Q: What does r2SCAN with HSE06 band edges give for the N_O defect in Ba2Bi2O5 [P2_1/c, #14] (2a (0, 0, 0), allowed μi giving the lowest defect ΔHf) (remark: further charges may be stable)?
A: The E_form (EF at midgap) is 3.16 eV.

Q: What does r2SCAN give for Ca8CuSn2 [C2/m]?
A: The volume-specific absorption cross-section σ_abs/V of a small sphere in H₂O (400–700 nm) is 25 μm²/μm³ and the volume-specific absorption cross-section σ_abs/V of a small sphere in H₂O (700–1350 nm) is 7.6 μm²/μm³.

Q: What does r2SCAN+rVV10 give for Rh7Ir2(10-10) [P-31m, #162]?
A: The workfunction is 4.82 eV.

Task: estimate the r2SCAN+rVV10 result for silicon ditelluride [I-42d, #122].
Answer: bulk modulus 20 GPa

Task: estimate the r2SCAN result for Sc2Ga2Sn [P4/mbm, #127].
Answer: ΔEf -0.62 eV atom⁻¹

Task: estimate the r2SCAN result for amorphous Fe43Co32B25 (remark: a learned potential made the glass; this method failed its lab check).
Answer: phonon contribution to the thermal conductivity at room temperature 0.91 W/(m·K)

Task: estimate the HSE06 with spin–orbit coupling result for electrons in La4Te3S4 [C2/m].
Answer: thermoelectric power at room temperature and a carrier density of 1e+18 cm⁻³ -607 μV/K, thermoelectric power at room temperature and a carrier density of 1e+19 cm⁻³ -411 μV/K, thermoelectric power at room temperature and a carrier density of 1e+20 cm⁻³ -230 μV/K and thermoelectric power at room temperature and a carrier density of 1e+21 cm⁻³ -63 μV/K

Task: estimate the r2SCAN+rVV10 with HSE06 band edges result for the ZrSSe/SnS vdW heterojunction (remark: unreliable, as it has next to no gap; this method failed a lab check: barrier for holes).
Answer: ΔEv (SnS relative to ZrSSe) 0.922 eV

Q: What does r2SCAN give for NbVSi [Pnma, #62]?
A: The orbital-resolved DOS at EF for Nb 4d (eV⁻¹ per Nb atom) is 0.48, the orbital-resolved DOS at EF for V 3d (eV⁻¹ per V atom) is 0.56 and the orbital-resolved DOS at EF for Si 3p (eV⁻¹ per Si atom) is 0.050.

Task: estimate the r2SCAN+rVV10 result for AgHg3Cl8 [P-1, #2].
Answer: Ag spin moment magnitude (with SOC) 0.37 μB

Q: What does HSE06 with spin–orbit coupling give for holes in PdAu2F6 [P-1] (remark: The holes are so heavy that they may hop rather than move in bands, which the calculation assumes)?
A: The maximum power factor divided by relaxation time at room temperature is 11 ×10¹⁰ W/(m K² s), the maximum power factor divided by relaxation time at 600 K is 11 ×10¹⁰ W/(m K² s) and the maximum power factor divided by relaxation time at 900 K is 9.5 ×10¹⁰ W/(m K² s).

Task: estimate the r2SCAN result for Ca2Co5B4 [Fmmm, #69].
Answer: elastic shear modulus 102 GPa, E-modulus 255 GPa, lateral contraction ratio ν 0.25, mass density 5.63 g/cm³, inverse volume compressibility 167 GPa and universal elastic anisotropy (AU) 0.16

Q: What does HSE06 give for interstitial Cu in amorphous InGaZnO4 (mean over sites) (remark: this method missed its lab check; a learned potential made the glass; only 1 of 6 sites gave a value)?
A: The Et − EV, vertical transition 0 → +1 is 2.32 eV, the E_CBM − ε_vert(0→+1) is 0.47 eV, the Et − EV, vertical transition -1 → 0 is 2.63 eV and the E_CBM − ε_vert(-1→0) is 0.15 eV.

Q: What does DSH+SOC give for Ba4Y3LuO10 [Cm, #8] ((010) in-plane biaxial strain of -1%)?
A: The calculated E_gap is 5.52 eV.

Task: estimate the SevenNet-0 (machine-learned potential) result for HfNF [R-3m].
Answer: lowest zone-centre optic mode frequency (negative when imaginary) 95.12 cm^-1

Task: estimate the an estimate of Ce³⁺'s light (r2SCAN+U ΔSCF and a learned potential's force constants, scaled to measurement) result for Rb2GdScO4 [Pbcn, #60].
Answer: predicted energy of the 5d–4f luminescence of Ce³⁺ 1.82 eV

Q: What does Boltzmann equation in r2SCAN give for delafossite LaCuO2 [R-3m] (temperature: 300)?
A: The isotropic average of the lattice thermal conductivity tensor at room temperature (Boltzmann transport, r2SCAN meta-GGA) is 14.96 W/(m·K), the 300 K lattice thermal conductivity (LTC) in the lowest-κ direction from r2SCAN Boltzmann transport calculations is 12.43 W/(m·K), the max-to-min anisotropy ratio of the phonon thermal conductivity at room temperature from r²SCAN BTE calculations is 1.61, the average relative linewidth ⟨Γ/ω⟩ at room temperature from the r2SCAN phonon Boltzmann equation is 2.57 % and the wave-like tunneling fraction of the lattice thermal conductivity at room temperature from the Boltzmann transport equation with r2SCAN is 0.99 %.

Task: estimate the r2SCAN result for GdNi12B6 [Cmc2_1, #36].
Answer: orbital-resolved DOS at EF for Gd 5d (eV⁻¹ per Gd atom) 0.46, orbital-resolved DOS at EF for Gd 4f (eV⁻¹ per Gd atom) 0.030, orbital-resolved DOS at EF for Ni 3d (eV⁻¹ per Ni atom) 0.48 and orbital-resolved DOS at EF for B 2p (eV⁻¹ per B atom) 0.24

Task: estimate the r2SCAN result for D019 Ti3In.
Answer: phonon-limited basal-plane resistivity at room temperature 97.81 uOhm cm, phonon-limited resistivity along the c axis at room temperature 42.25 uOhm cm, electron-phonon coupling strength λ 0.298 and electron mean free path λ (300 K) 4.313 nm

Q: What does r2SCAN give for LaAgAu2 [Pmmn, #59]?
A: The width of the hyperbolic region is 0.00 eV and the ⟨ε2^inter⟩ (800–2500 nm) is 32.

Q: What does r2SCAN+rVV10 give for KHgPdCl6 [C2, #5]?
A: The net magnetic moment μ is 0.00 μB/atom.

Task: estimate the r2SCAN result for the (F_O–C_O) defect complex in α-quartz silicon dioxide [P3_221, #154] (remark: C_O–F_O(0) has rearranged away from the named sites).
Answer: binding energy Eb for (C_O–F_O)[0] formed from C_O[-] + F_O[+] (isolated defects minus complex) 4.16 eV

Q: What does r2SCAN give for Ba7Al4Ge9 [Fmm2, #42] (remark: metallic, and in good metals electrons carry most of the heat)?
A: The bulk-to-shear modulus ratio is 1.40, the speed of longitudinal sound waves is 4.04 km/s, the vt is 2.44 km/s, the vm is 2.70 km/s, the Debye temperature (ΘD) is 261 K and the minimum phonon thermal conductivity is 0.52 W/(m·K).

Q: What does optB88-vdW give for Mn3PtN [P-4m2, #115]?
A: The density of states within about 0.4 eV of the Fermi energy is 0.826 states/eV per atom and the largest local spin magnetic moment μ_spin is 2.875 μB.

Q: What does PBEsol+D3(BJ) give for CsZn4P3 [P4/mmm, #123]?
A: The cell volume per atom is 19.5 Å^3/atom.
When CsZn4P3 (P4/mmm) is measured, the volume is 21.56 Å³/atom (200 K, diffraction).

Task: estimate the r2SCAN+rVV10 result for BaYAgTe3 [Cmcm].
Answer: elastic stiffness constant C11 80.1 GPa, elastic stiffness constant C12 30.4 GPa, elastic stiffness constant C13 20.0 GPa, elastic stiffness constant C22 58.5 GPa, elastic stiffness constant C23 24.6 GPa and elastic stiffness constant C33 78.6 GPa

Q: What does HSE06 give for a random solid solution of Zn0.125Be0.875SiN2 [Pna2_1, #33]?
A: The calculated band gap including spin-orbit coupling is 6.39 eV.

Q: What does r2SCAN give for LaAuSi3 [I4mm]?
A: The CIELAB lightness L* is 82, the redness (a*) is -1, the CIELAB b* (+ yellow, − blue) is 1 and the chroma C* is 1.

Task: estimate the r2SCAN+U result for Ag2CoPdF6 [P-1, #2].
Answer: effective hole mass along a direction 4° from the a axis 3.2 mₑ, hole effective mass mh* at 19° from the (001) normal 9.3 mₑ and mh* (19° from b) 20 mₑ

Q: What does r2SCAN with HSE06 band edges give for Ag vacancy in Ag2CO3 [P21/m] (in equilibrium with the phases into which the crystal would decompose)?
A: The E_form (EF at midgap) is 0.39 eV.

Task: estimate the HSE06 with spin–orbit coupling result for SrYAgTe2Se [Cmcm].
Answer: intrinsic thermopower at 900 K with a scattering rate proportional to the density of states -118 μV/K

Task: estimate the r2SCAN+U result for orthorhombic sodium manganese dioxide.
Answer: Na rms displacement from equilibrium along a, ⟨u_a²⟩^(1/2), at 298 K 0.090 Å, b-axis RMS displacement of Na at 298 K 0.098 Å, square root of the c-axis mean-square displacement (MSD) of Na at 298 K 0.084 Å, Mn rms displacement from equilibrium along a, ⟨u_a²⟩^(1/2), at 298 K 0.054 Å, b-axis RMS displacement of Mn at 298 K 0.085 Å and square root of the c-axis mean-square displacement (MSD) of Mn at 298 K 0.061 Å